First-principles data

* TiNbSi (Pnma): r2SCAN meta-GGA energy above hull 78 meV/atom, cohesive energy 5.90 eV/atom, states at Fermi level 0.63 per eV per atom, unenhanced Sommerfeld coefficient 4.47 mJ/(mol K²), density 5.74 g/cm³
* Ag2CdSiTe2Se2 (C2, No. 5): r2SCAN+rVV10 vibrational entropy (50 K) 79.2 J/(mol K), vibrational entropy (100 K) 161.6 J/(mol K), vibrational entropy (200 K) 275.2 J/(mol K), vibrational entropy (298 K) 349.6 J/(mol K), vibrational entropy (600 K) 484.8 J/(mol K), vibrational entropy (1000 K) 585.6 J/(mol K)
* TaWCr2 (Fm-3m, No. 225): PBEsol+DMFT electronic heat capacity coefficient γ 6.836 mJ/(mol K²)
* LaIrPtSi2 (P4/nmm): r2SCAN meta-GGA energy above hull 0.0 meV/atom, cohesive energy 6.40 eV/atom, states at Fermi level 0.31 per eV per atom, unenhanced Sommerfeld coefficient 3.65 mJ/(mol K²), density 10.83 g/cm³, formation energy with spin-orbit coupling -1.179 eV/atom
* CuPd3O4 (Pmna, No. 53): r2SCAN+U, harmonic ratio of the lowest phonon gap's upper edge to its lower (1 if there is no gap) by r2SCAN+U 1.15, zero-point energy by r2SCAN+U 65.6 meV per atom, vibrational entropy at 298 K by r2SCAN+U 159.2 J/(mol K)
* W2NiB2 (Immm, No. 71): GGA-PBEsol lowest optical phonon at the zone centre (negative if imaginary) 160.1 cm⁻¹, mean linear thermal expansion coefficient at 300 K 5.492 10⁻⁶/K, mean Grüneisen parameter at 300 K 1.787, heat capacity at constant pressure at 300 K 99.25 J/(mol K), entropy at 298.15 K 102.15 J/(mol K)
* V6Mn5Fe (Immm, No. 71): r2SCAN meta-GGA energy above hull 3 meV/atom, cohesive energy 4.27 eV/atom, states at Fermi level 0.61 per eV per atom, unenhanced Sommerfeld coefficient 17.4 mJ/(mol K²), density 6.63 g/cm³
* Pd4S (P-421c, No. 114): r2SCAN meta-GGA specific heat at 300 K 0.273 J/(g K), electrons part of heat capacity 2.0 J/(mol K)
* HfZrO4 (I41md, No. 109): r2SCAN meta-GGA vibrational entropy (50 K) 7.2 J/(mol K), vibrational entropy (100 K) 28.8 J/(mol K), vibrational entropy (200 K) 76.2 J/(mol K), vibrational entropy (298 K) 118.2 J/(mol K), vibrational entropy (600 K) 208.2 J/(mol K), vibrational entropy (1000 K) 281.4 J/(mol K)
* Sc6Zn2CO (Fm-3m, No. 225): r2SCAN meta-GGA energy above hull 0.0 meV/atom, cohesive energy 4.82 eV/atom, states at Fermi level 0.24 per eV per atom, unenhanced Sommerfeld coefficient 5.6 mJ/(mol K²), density 4.12 g/cm³
* SrCaAg2Zn2 (P-3m1): r2SCAN meta-GGA energy above hull 29 meV/atom, cohesive energy 2.37 eV/atom, states at Fermi level 0.52 per eV per atom, unenhanced Sommerfeld coefficient 7.38 mJ/(mol K²), density 5.43 g/cm³
* BaMnN2 (Cmce, No. 64): r2SCAN meta-GGA energy above hull 0.0 meV/atom, cohesive energy 4.53 eV/atom, states at Fermi level 0.31 per eV per atom, unenhanced Sommerfeld coefficient 2.96 mJ/(mol K²), density 5.69 g/cm³
* Zn2As2O7 (C2/c, No. 15): r2SCAN meta-GGA vibrational entropy (50 K) 19 J/(mol K), vibrational entropy (100 K) 64 J/(mol K), vibrational entropy (200 K) 154 J/(mol K), vibrational entropy (298 K) 228 J/(mol K), vibrational entropy (600 K) 387 J/(mol K), vibrational entropy (1000 K) 518 J/(mol K)
* Fe3GaAl2(110) surface (P4/mmm, No. 123), 8.1 Å film: PBEsol+DMFT electronic heat capacity coefficient γ 92.34 mJ/(mol K²)
* Sc3CoAg2 (P4/mmm), +2.25% biaxial strain in the (001) plane, other dimensions held: PBEsol+DMFT electronic heat capacity coefficient γ 15.648 mJ/(mol K²)
* Zr6RhGa (R-3, No. 148): r2SCAN meta-GGA energy above hull 88 meV/atom, cohesive energy 5.63 eV/atom, states at Fermi level 1.10 per eV per atom, unenhanced Sommerfeld coefficient 20.64 mJ/(mol K²), density 7.31 g/cm³
* VRhGe (Pnma, No. 62): r2SCAN meta-GGA energy above hull 0.0 meV/atom, cohesive energy 5.19 eV/atom, states at Fermi level 0.77 per eV per atom, unenhanced Sommerfeld coefficient 5.46 mJ/(mol K²), density 8.59 g/cm³
* chalcopyrite BeSnP2: r2SCAN+rVV10, harmonic ratio of the lowest phonon gap's upper edge to its lower (1 if there is no gap) by r2SCAN 1.23, zero-point energy by r2SCAN 57.3 meV per atom, vibrational entropy at 298 K by r2SCAN 89.2 J/(mol K)
* Cr3Co2SiC (Fd-3m, No. 227), double counting: fixed, bands: r2scan, kelvin: 600: r2SCAN+DMFT at 600 K with a fixed double counting magnetic ions' share of the states at the poorer edge of the gap by DMFT, taken as 0 if there is no gap or a wide band sets it 0.00 %, electronic heat capacity coefficient by DMFT 40.6 mJ/(mol K²)
* monoclinic Li2MnO3: r2SCAN+U isochoric heat capacity (50 K) 4.2 J/(mol K), isochoric heat capacity (100 K) 24.6 J/(mol K), isochoric heat capacity (200 K) 76.8 J/(mol K), isochoric heat capacity (298 K) 106.8 J/(mol K), isochoric heat capacity (600 K) 136.8 J/(mol K), isochoric heat capacity (1000 K) 144.6 J/(mol K)
* Cr2AlC MAX phase: PBEsol+DMFT at 600 K with a fixed double counting, paramagnetic paramagnet's gap by DMFT 0.0 eV, mass enhancement by DMFT 1.46, electronic heat capacity coefficient γ by DMFT, per formula unit 10.7 mJ/(mol K²), instantaneous local moment by DMFT 1.988 μB, lasting local moment by DMFT 0.44 μB; vs lab value: band gap = 0 eV (MAX phase, a metal, no gap), Sommerfeld coefficient = 17.148 mJ/(mol K²) (Cr2AlC type, specific heat)
* SrMn2As2 (I4/mmm): r2SCAN meta-GGA vibrational entropy (50 K) 23.5 J/(mol K), vibrational entropy (100 K) 68.5 J/(mol K), vibrational entropy (200 K) 138.5 J/(mol K), vibrational entropy (298 K) 185.0 J/(mol K), vibrational entropy (600 K) 270.0 J/(mol K), vibrational entropy (1000 K) 333.0 J/(mol K)
* LaNiO3 (Imma, No. 74): r2SCAN+U energy above hull 0.0 meV/atom, states at Fermi level 0.13 per eV per atom, unenhanced Sommerfeld coefficient 1.45 mJ/(mol K²), density 7.17 g/cm³; vs lab value: LaNiO3 (R-3c): Sommerfeld coefficient = 11.7 mJ/(mol K²) (on a single crystal); LaNiO3 (rhombohedral, R-3c): density = 7.219 g/cm³
* SrCaPt (Pnma, No. 62): r2SCAN meta-GGA energy above hull 0.0 meV/atom, cohesive energy 3.96 eV/atom, states at Fermi level 0.29 per eV per atom, unenhanced Sommerfeld coefficient 2.07 mJ/(mol K²), density 6.30 g/cm³, formation energy with spin-orbit coupling -0.742 eV/atom